[r2SCAN] Rb2PtHg (space group Fm-3m): magnetization M = 0.00 Bohr magnetons per atom
[r²SCAN+D3(BJ)] fluorite-type AuGa2: DOS near EF (about ±0.4 eV) = 0.284 states/eV per atom
[PBEsol] rock-salt PbS, starting from the Pmmn structure: mean atomic volume = 25.6 Å³ per atom; vs experiment: volume 25.91 Å³/atom (150 K, diffraction)
[r2SCAN] hexagonal Li2O2, temperature: 300, grain: 5: LTC in the direction of easiest heat flow at 300 K from the phonon Boltzmann equation at the r2SCAN level = 7.27 W/(m·K), lattice contribution to the thermal conductivity at 300 K (directional average, single isotope per element, r2SCAN + BTE) = 6.81 W/(m·K), fractional four-phonon contribution to the inverse lifetime of heat-carrying phonons at 300 K from Boltzmann transport theory at the r2SCAN level = 18 %, r2SCAN BTE mean free path Λ50 at 50% thermal conductivity accumulation at 300 K = 6.5 nm